Co3NiAs3S5 (space group R3), Cu substituting for Co, 1 in 6 | r²SCAN | average DOS within approximately ±0.4 eV of the Fermi level 0.448 states/eV per atom
HfZrCu(116) surface (space group P4/nmm, #129) | r²SCAN | work function φ 3.40 eV
beta-GeSe2 (space group P21/c) | r2SCAN+rVV10 and r2SCAN | αe 0.800 | electron polaron binding energy Ep 19 meV | electron polaron effective mass 0.70 mₑ | average ħω_LO 23 meV
YSc2AlC (space group P4/mmm, #123) | r²SCAN | formation energy from the elements -0.66 eV per atom
ZrSe5 (space group Cmcm) | HSE06 (remark: without spin-orbit coupling) | theoretical electronic band gap 0.00 eV
amorphous O0.6667Ti0.3333, Fe(i) defect | HSE06 (remark: this method missed its lab check; a learned potential made the glass; only 2 of 6 sites gave a value) | standard deviation of the vertical +3 → +4 trap level above the valence band edge, taken over sites 0.12 eV
NiPt (space group Pm, #6) | r²SCAN | formation energy from the elements -0.08 eV per atom; vs lab value: NiPt (P4/mmm): formation enthalpy = -19 kJ/mol (298 K, calorimetry)
BaSrZnAs2 (space group Cmc2_1, #36), electrons | r2SCAN with spin–orbit coupling (remark: The undoped crystal's own electrons and holes change the coefficient by 10 μV/K or more up to 10¹⁸ per cm³ at 900 K, and the second set's often at heavier doping and lower temperature too. Those values hang on the gap, and on giving electrons and holes the same relaxation time. r2SCAN usually makes a gap too narrow. HSE06 gives these bands a gap of 1.08 eV) | maximum S²σ/τ at 300 K 5.4 ×10¹⁰ W/(m K² s) | maximum S²σ/τ at 600 K 13 ×10¹⁰ W/(m K² s) | maximum S²σ/τ at 900 K 21 ×10¹⁰ W/(m K² s)
K3MnBr5 (space group I4/mcm, #140) | r2SCAN with spin–orbit coupling | magnetocrystalline anisotropy constant -0.051 MJ/m³ | magneto-crystalline anisotropy energy E_MCA -0.091 meV per magnetic atom
C21H15FO (space group C2) | r2SCAN+rVV10 | hole effective mass along [010] 43 mₑ
YAm2O6 (space group Immm, #71) | r²SCAN | 2p orbital population per O atom (occupied states) 4.7 | centroid of the occupied O 2p PDOS (EF = 0) -3.01 eV
Li2CaCeS4 (space group P2/m) | r²SCAN | density-of-states mass of conduction electrons 39 mₑ | effective density of states in the conduction band at 300 K 6.1e+21 cm⁻³ | energy of the next conduction band above the lowest one 0.00 eV | hole effective mass mh* 1.7 mₑ | hole DOS effective mass 4.8 mₑ | valence-band effective DOS at 300 K 2.7e+20 cm⁻³
Hg2GeBi4 (space group P3m1) | r2SCAN+rVV10 | total magnetic moment per atom 0.00 μB per atom
YRhTeO6 (space group P-31c, #163) | r²SCAN | average second-order on-site IFC of Y atoms 179 N/m | average second-order on-site IFC of Rh atoms 560 N/m | average second-order on-site IFC of Te atoms 688 N/m | average second-order on-site IFC of O atoms 235 N/m
Mg2NF (space group R-3m, #166) | r²SCAN | density-of-states mass of conduction electrons 0.33 mₑ | effective density of states in the conduction band at 300 K 4.8e+18 cm⁻³ | hole effective mass mh* 1.8 mₑ | hole DOS effective mass 5.7 mₑ | valence-band effective DOS at 300 K 3.4e+20 cm⁻³ | splitting of the top two valence bands 0.00 eV
HgAsP (space group P-1, #2) | r2SCAN+rVV10 | minimum P–P interatomic distance 2.21 Å | As–P nearest-neighbor distance 2.38 Å | minimum Hg–Hg interatomic distance 2.78 Å
purple plague (gold dialuminide), (100) surface plane | GGA-PBEsol | E_surf 1.58 J/m²
Ti(0001)/1L-MoSSe (S side down) contact | r2SCAN+rVV10 (remark: the sheet didn't stay whole) | energy per unit area to separate the interface into unrelaxed slabs 2.92 J/m² | monolayer–substrate separation 1.87 Å | work function Φ of the contact 4.66 eV | VL shift on addition of the two-dimensional layer -0.384 eV
VRhPt (space group C2/m, #12) | r²SCAN | modulus of the V atomic spin moment with SO coupling 0.75 μ_B
LaYSi2 (space group Amm2, #38) | r²SCAN | C11 155 GPa | C12 54.8 GPa | C13 33.1 GPa | C22 134 GPa | C23 54.7 GPa | C33 140 GPa
Ba3GaAs3 (space group Pnma, #62) | r2SCAN+rVV10 | shear modulus G 21.2 GPa | elastic modulus (E) 54.4 GPa | Poisson's coefficient ν 0.28 | theoretical density 5.17 g/cm^3 | B 41.2 GPa | A^U 0.36; vs lab value: Ba3GaAs3 (orthorhombic): density = 5.17 g/cm³ (200 K, calculated from X-ray cell)
ScAg2Sb (space group P4/mmm, #123) | r²SCAN | intensity reflection coefficient at 450 nm 47 % | intensity reflection coefficient at 550 nm 51 % | intensity reflection coefficient at 633 nm 53 % | intensity reflection coefficient at 650 nm 53 %
SrAu4Sn (space group F-43m, #216) | r²SCAN | interband imaginary permittivity ε″ at 3 eV 12 | interband imaginary permittivity ε″ at 5 eV 5.3
Zr2PtAu3 (space group P4mm) | r²SCAN | B0 172 GPa
K2BeGeTe4 (space group I-4), neutral Ge vacancy, 32-atom cell, from the pure elements | GGA-PBEsol | defect formation enthalpy ΔHf 1.55 eV
Ga2N (space group R3m, #160) | r²SCAN | formation energy from the elements -0.35 eV per atom
amorphous Ti0.8Al0.2O1.9 on monolayer MoSe2 | r2SCAN with hybrid band edges (remark: a learned potential made the glass; this method failed its lab check) | valence band discontinuity ΔEv (positive if higher in MoSe2) 2.815 eV
YOI (space group R-3m), -1.2% biaxial strain in the (0001) plane | r2SCAN+rVV10 | theoretical smallest direct gap 2.645 eV
Ti4IrAu (space group P4/mmm, #123), Pt(Ir) defect, substitution level 1/4 | r2SCAN+rVV10 | average DOS within approximately ±0.4 eV of the Fermi level 0.557 states/eV per atom
MgZnSeS (space group P1, #1) | r²SCAN | frequency of the lowest Γ-point optical mode (negative values denote imaginary frequencies) 61.16 cm^-1 | relative permittivity εr (electronic contribution, averaged over directions) 5.166 | n∞ (orientational average) 2.273
In3Te4 (space group R-3m, #166), +0.5% equibiaxial strain in (0001) | rVV10 (remark: without LO-TO splitting) | highest-frequency Γ mode without LO–TO splitting 137 cm^-1
Ta3Fe8Ga (space group P3m1) | PBEsol+DMFT at 600 K with a fixed double counting | minimum of the magnetic-ion character at the VBM and at the CBM (DMFT, 0 if gapless or if the gap is set by a wide band) 0.00 % | DMFT lasting moment m averaged over the Fe sites 0.76 μ_B